Calculated properties

Ga₃AlO₃ (C2/m, no. 12)
functional: r²SCAN
density: 5.29 g/cm^3
energy relative to competing phases: 141 meV atom⁻¹
cohesive energy: 4.75 eV atom⁻¹
density of states at the Fermi energy: 0.08 per eV per atom

CaAu₂BiSb (P2₁/m, no. 11)
functional: r2SCAN+rVV10
main component Vzz of the EFG tensor at Ca: 1.12 ×10²¹ V/m²
quadrupole asymmetry parameter for calcium: 0.69
magnitude of e²qQ/h at the Ca site: 1.11 MHz
Ca NQR frequency ν_NQR (highest line): 0.225 MHz
main component Vzz of the EFG tensor at Bi: -36.7 ×10²¹ V/m²
quadrupole asymmetry parameter for bismuth: 0.33

C54 TiSi2 (Fddd), dilute Zr solute
functional: r²SCAN
remark: it replaces Ti
solution enthalpy at the solid solubility limit: 0.75 eV
ΔV on adding the solute: 8.2 Å³ per solute atom

Ni₆Sb (R-3m, no. 166)
functional: r²SCAN
ε2^inter(3 eV): 9.2
ε2^inter(5 eV): 7.3

FeRuO₄ (I4₁md, no. 109)
functional: r2SCAN+U
effective mass of electrons in the (001) plane: 16 m₀
me* along c: 0.89 m₀

SrNi9P5 (P63/mmc)
functional: r²SCAN
G: 71.4 GPa
E: 188 GPa
Poisson's ratio (μ): 0.32
density: 6.63 g/cm^3
bulk modulus of elasticity: 172 GPa
universal elastic anisotropy (AU): 0.16

CaCu₄Ag (F-43m, no. 216)
functional: r²SCAN
G: 35.1 GPa
E: 94.3 GPa
Poisson's ratio (μ): 0.34
density: 7.44 g/cm^3
bulk modulus of elasticity: 99.5 GPa
universal elastic anisotropy (AU): 0.02

TiSi0.75B0.25 (Pnma), random alloy
functional: r²SCAN
ΔEf: -0.75 eV atom⁻¹

LaY2Cu (P4/mmm), (110) surface, 7.4 Å film
functional: vdW-DF-C09
density of states within about 0.2 eV of the Fermi energy: 1.493 states/eV per atom

C12H8Br2FeN4 (Pnnm)
functional: r2SCAN+rVV10
3d orbital population per Fe atom (occupied states): 6.2
occupied Fe 3d band center relative to the valence band maximum: -3.28 eV
2p orbital population per C atom (occupied states): 2.4
occupied C 2p band center relative to the valence band maximum: -6.34 eV
2p orbital population per N atom (occupied states): 3.4
occupied N 2p band center relative to the valence band maximum: -5.21 eV

NaNbO₂ (P-6m2, no. 187)
functional: GGA-PBEsol
conduction-band effective mass: 0.89 m₀

GaAl₄Sb₂As₃ (I-4m2, no. 119)
functional: MACE-MPA-0 (machine-learned potential)
bulk modulus B: 65 GPa

Yb₂Ga (Pnma, no. 62)
functional: r²SCAN
calculated band-gap energy: 0.00 eV

C₁₅H₁₀Br₂N₂O₂ (P-1, no. 2)
functional: HSE
calculated band-gap energy: 2.83 eV

AlB₄P₅ (R3m, no. 160)
functional: HSE
remark: doubtful: it includes the strain energy of another functional's geometry
ΔEf: -0.35 eV atom⁻¹

InRu on amorphous SiO2
functional: r2SCAN with HSE06 band edges
remark: a learned potential made the glass; doubtful
Schottky barrier Φp: 5.224 eV

K₄UO₂(PO₄)₂ (P4₂/nmc, no. 137)
functional: r²SCAN
ΔEf: -2.70 eV atom⁻¹

Cs2TlCl5 (I4mm), +1.5% uniaxial strain along [110]
functional: HSE
mean atomic volume: 38.8 Å3/atom
measured: unstrained Cs2TlCl5 (Pnma): volume = 32.49 Å³/atom (diffraction)

SrAgAsO₄ (Cmcm, no. 63), Cr substitutional on As (Cr_As), reservoirs: phases into which the host would decompose
functional: r2SCAN with HSE06 band edges
defect formation energy at the valence band maximum (q = +1): -0.92 eV
defect formation energy at the valence band maximum (q = -1): 3.69 eV

Ta₃Ga (I-4, no. 82)
functional: r²SCAN
average Bader volume of Ta: 17.4 Å³
average Bader volume of Ga: 17.3 Å³

V₂Si₄O₁₁ (P-1, no. 2)
functional: r2SCAN+DMFT at 600 K
proportion of states on the magnetic ions at the poorer edge of the DMFT band gap, defined as 0 if the gap is absent or set by a broad band: 88 %

MoSi₂C₃ (I-4m2, no. 119)
functional: GGA-PBEsol
elastic stiffness c33: 372.6 GPa
elastic stiffness c44: 85.36 GPa
ν (Hill average): 0.327
isotropic aggregate VP: 8.471 km/s
speed of sound (shear waves, polycrystal): 4.297 km/s
ΘD (elastic): 641.2 K

NaCuGa2Te4 (I-42m)
functional: PET-OMat-S (machine-learned potential)
bulk modulus B: 34 GPa

Os4Al13 (C2/m), (001) surface, ending in half a plane of Al over Al and Al
functional: r²SCAN
γ_surf: 1.69 J/m^2

Ga₂SiS (I-42d, no. 122)
functional: r²SCAN
elastic constant C11: 104 GPa
elastic constant C12: 54.4 GPa
elastic constant C13: 48.1 GPa
elastic constant C33: 110 GPa
elastic constant C44: 51.4 GPa
elastic constant C66: 56.1 GPa

ZrTaGaC (P-3m1)
functional: MACE-MPA-0 (machine-learned potential)
mean atomic volume: 15.7 Å3/atom

Mg2HgZnSe4 (I-42m), Se vacancy, in the growth that favours it most
functional: r2SCAN+rVV10 with HSE06 band edges
remark: further charges may be stable
defect formation energy at the valence band maximum (q = +2): 0.22 eV
defect formation energy at the valence band maximum (q = +1): 1.69 eV
defect formation energy at the valence band maximum (q = 0): 2.06 eV

monoclinic Ba₂BiTaO₆, (010)-plane biaxial strain: -3%
functional: GGA-PBEsol
hole effective mass (harmonic mean over directions): 0.400 m₀
avg. in-plane stress (+ = tension): -8.342 GPa

Mg₂SiO₄ (dimagnesium silicate) (Cmc2₁, no. 36)
functional: r²SCAN
frequency of the most intense IR-active phonon: 364 cm^-1
infrared intensity IIR of the strongest IR-active phonon: 1546 km/mol
total IR intensity: 5365 km/mol
maximum polar-mode LO frequency ωLO: 931 cm^-1

NbZr2N (Immm)
functional: rMS-RPBEl
density of states within about 0.2 eV of the Fermi energy: 0.679 states/eV per atom
Fermi velocity averaged over the Fermi surface: 2.667 10⁵ m/s

RuNi4Ag3 (P1)
functional: GGA-PBEsol
net magnetic moment μ: 0.29 μ_B/atom

HfIn (P2/m, no. 10)
functional: r²SCAN
nearest-neighbour spacing d(Hf–Hf): 3.04 Å
dNN(Hf–In): 3.06 Å